1. AgAlSnTe4 (silver aluminum tin telluride) in #82: r2SCAN and r2SCAN+rVV10 refractive indices for light polarised (across c) 3.089, refractive indices for light polarised (along c) 3.129
2. Lu3Y5O12 (lutetium yttrium oxide) in #1: r2SCAN refractive indices for light polarised (at θ = 27° from z and φ = 162° from x) 1.946, refractive indices for light polarised (at θ = 63° from z and φ = −25° from x) 1.948, refractive indices for light polarised (at θ = 87° from z and φ = 67° from x) 1.949
3. La3MgAlS7 in P63: r2SCAN refractive indices for light polarised (across c) 2.461, refractive indices for light polarised (along c) 2.425
4. GaAlTe2 (gallium aluminum telluride) in #187: r2SCAN and r2SCAN+rVV10 refractive indices for light polarised (across c) 2.916, refractive indices for light polarised (along c) 2.524
5. La2TeO6 in P212121: r2SCAN refractive indices for light polarised (along a) 1.971, refractive indices for light polarised (along b) 1.951, refractive indices for light polarised (along c) 1.965
6. TiO(IO3)2 in Cmc21: r2SCAN refractive indices for light polarised (along a) 1.985, refractive indices for light polarised (along b) 2.127, refractive indices for light polarised (along c) 2.296
7. BaAl4Se7 (barium aluminum selenide) in #7: r2SCAN refractive indices for light polarised (along b) 2.291, refractive indices for light polarised (at θ = 1° from z and φ = 180° from x) 2.298, refractive indices for light polarised (along a) 2.335
8. zirconium titanate in #18: r2SCAN refractive indices for light polarised (along a) 2.429, refractive indices for light polarised (along b) 2.414, refractive indices for light polarised (along c) 2.288; vs expt.: ZrTiO4 (Pbcn): refractive index 2.2 (film, at 500 nm)
9. Be2SnSiAs4 in #82: r2SCAN refractive indices for light polarised (across c) 3.278, refractive indices for light polarised (along c) 3.213
10. CuAl3Se5 in P1: r2SCAN refractive indices for light polarised (at θ = 45° from z and φ = −52° from x) 2.458, refractive indices for light polarised (at θ = 78° from z and φ = −154° from x) 2.471, refractive indices for light polarised (at θ = 47° from z and φ = 105° from x) 2.486
11. RbGeIO6 in #149: r2SCAN refractive indices for light polarised (across c) 1.766, refractive indices for light polarised (along c) 1.538
12. Cu2WS4 in P-42m: r2SCAN and r2SCAN+rVV10 refractive indices for light polarised (across c) 2.556, refractive indices for light polarised (along c) 2.085
13. MgHgTe2 (magnesium mercury telluride) in #115: r2SCAN and r2SCAN+rVV10 refractive indices for light polarised (across c) 2.844, refractive indices for light polarised (along c) 2.751
14. CdSb2 in Pna21: r2SCAN refractive indices for light polarised (along a) 3.395, refractive indices for light polarised (along b) 3.486, refractive indices for light polarised (along c) 3.532
15. Zn2TeS in P-4m2: r2SCAN refractive indices for light polarised (across c) 2.595, refractive indices for light polarised (along c) 2.591
16. InAlP2 (indium aluminum phosphide) in #115: r2SCAN refractive indices for light polarised (across c) 2.882, refractive indices for light polarised (along c) 2.902; vs expt.: InAlP2 (alloy, F-43m): refractive index 2.9251 (film, at 1735.21 nm, spectroscopic ellipsometry at 1.735 µm)